{"compound": "cesium sodium yttrium fluoride Cs3Na2YF9", "space_group": "P-3m1", "method": "r2SCAN", "hull distance [meV/atom]": 38, "E_coh per atom [eV atom⁻¹]": 4.25, "electronic density of states at the Fermi level N(E_F) [per eV per atom]": 0.37, "unenhanced Sommerfeld coefficient γ [mJ/(mol K²)]": 13.1, "ρ_calc [g/cm³]": 4.25}
{"compound": "TiCo8 intermetallic", "space_group": "I4/mmm", "system": "-1.6% [001] uniaxial strain", "method": "PBEsol+DMFT", "electronic heat capacity coefficient [mJ/(mol K²)]": 93.15}
{"compound": "CrAl5 intermetallic", "space_group": "P6322", "method": "PBEsol+DMFT", "electronic heat capacity coefficient [mJ/(mol K²)]": 4.500}
{"compound": "sodium manganese titanium selenide Na2MnTiSe4", "space_group": "P2/m", "method": "r2SCAN", "hull distance [meV/atom]": 5, "E_coh per atom [eV atom⁻¹]": 3.76, "electronic density of states at the Fermi level N(E_F) [per eV per atom]": 0.17, "unenhanced Sommerfeld coefficient γ [mJ/(mol K²)]": 3.20, "ρ_calc [g/cm³]": 4.46}
{"compound": "ReNi5 intermetallic", "space_group": "Cmmm", "method": "PBEsol+DMFT", "electronic heat capacity coefficient [mJ/(mol K²)]": 15.702}
{"compound": "VFeIrGa intermetallic", "space_group": "F-43m", "method": "r2SCAN", "hull distance [meV/atom]": 14, "E_coh per atom [eV atom⁻¹]": 5.22, "electronic density of states at the Fermi level N(E_F) [per eV per atom]": 0.37, "unenhanced Sommerfeld coefficient γ [mJ/(mol K²)]": 3.52, "ρ_calc [g/cm³]": 11.63, "spin-orbit-corrected formation energy per atom [eV atom⁻¹]": -0.395}
{"compound": "Dy6Co2Al", "space_group": "Immm", "method": "r2SCAN", "hull distance [meV/atom]": 6, "electronic density of states at the Fermi level N(E_F) [per eV per atom]": 0.62, "unenhanced Sommerfeld coefficient γ [mJ/(mol K²)]": 13.23, "ρ_calc [g/cm³]": 8.55, "total magnetic moment without the 4f contribution [μB per formula unit]": 0.00}
{"compound": "B2 MgLa", "space_group": "Pm-3m", "method": "r2SCAN", "superconducting gap Δ [meV]": 0.26, "relative spread of the superconducting gap [%]": 38, "London length λ_L [nm]": 70, "coherence length ξ [nm]": 180, "γ (with electron-phonon mass enhancement) [mJ/(K² mol of formula units)]": 8.7, "D(E_F) including both spins [per eV per atom]": 1.14, "measured": "Sommerfeld coefficient 6.8 mJ/(mol K²) (specific heat)"}
{"compound": "AlVO3", "space_group": "P21/m", "method": "r2SCAN+U", "vibrational entropy at 50 K [J/(mol K)]": 1.5, "vibrational entropy at 100 K [J/(mol K)]": 9.5, "vibrational entropy at 200 K [J/(mol K)]": 36.5, "vibrational entropy at 298 K [J/(mol K)]": 65.5, "vibrational entropy at 600 K [J/(mol K)]": 135.5, "vibrational entropy at 1000 K [J/(mol K)]": 195.0}
{"compound": "calcium palladium gallium germanide CaPdGa2Ge", "space_group": "Imm2", "method": "r2SCAN", "hull distance [meV/atom]": 33, "E_coh per atom [eV atom⁻¹]": 3.75, "electronic density of states at the Fermi level N(E_F) [per eV per atom]": 0.29, "unenhanced Sommerfeld coefficient γ [mJ/(mol K²)]": 3.45, "ρ_calc [g/cm³]": 6.33}
{"compound": "MoVSeTe3", "space_group": "C2/m", "method": "PBEsol+DMFT", "electronic heat capacity coefficient [mJ/(mol K²)]": 13.098}
{"compound": "Ag7Ga2Al2 intermetallic", "space_group": "Imm2", "method": "r2SCAN", "hull distance [meV/atom]": 57, "E_coh per atom [eV atom⁻¹]": 2.99, "electronic density of states at the Fermi level N(E_F) [per eV per atom]": 0.25, "unenhanced Sommerfeld coefficient γ [mJ/(mol K²)]": 6.5, "ρ_calc [g/cm³]": 8.41}
{"compound": "indium aluminum tin oxide InAlSnO5", "space_group": "P2/m", "method": "PET-MAD, harmonic, at constant volume, on a structure that the potential relaxed and DFT didn't", "constant-volume heat capacity C_V at 298 K (MLIP, harmonic approximation) [J/(mol K)]": 144.8}
{"compound": "hafnium tantalum arsenide HfTaAs", "space_group": "Pnma", "method": "r2SCAN", "hull distance [meV/atom]": 0.0, "E_coh per atom [eV atom⁻¹]": 6.52, "electronic density of states at the Fermi level N(E_F) [per eV per atom]": 0.46, "unenhanced Sommerfeld coefficient γ [mJ/(mol K²)]": 3.21, "ρ_calc [g/cm³]": 13.51, "spin-orbit-corrected formation energy per atom [eV atom⁻¹]": -0.803}
{"compound": "nickel iron tantalum oxide NiFeTa4O12", "space_group": "Cmmm", "method": "r2SCAN+U", "constant-volume heat capacity at 50 K [J/(mol K)]": 54, "constant-volume heat capacity at 100 K [J/(mol K)]": 140, "constant-volume heat capacity at 200 K [J/(mol K)]": 270, "constant-volume heat capacity at 298 K [J/(mol K)]": 340, "constant-volume heat capacity at 600 K [J/(mol K)]": 414, "constant-volume heat capacity at 1000 K [J/(mol K)]": 436}
{"compound": "B1 GaN", "method": "r2SCAN", "directionally averaged linear coefficient of thermal expansion (CTE) at 300 K [ppm/K]": 11.66, "mean Gruneisen parameter ⟨γ⟩ (300 K)": 2.459, "heat capacity at 300 K under constant pressure [J/(mol K)]": 40.48, "entropy (298.15 K) [J/(mol K)]": 38.36, "measured": "GaN (P63mc): heat capacity 35.4 J/(mol K) (single crystal, 298 K, DSC), standard entropy 36.4 J/(mol K) (at 298 K, by low-temperature heat-capacity calorimetry); GaN (hexagonal, P63mc): linear thermal expansion coefficient 5.59 10⁻⁶/K (used for in-plane mismatch)"}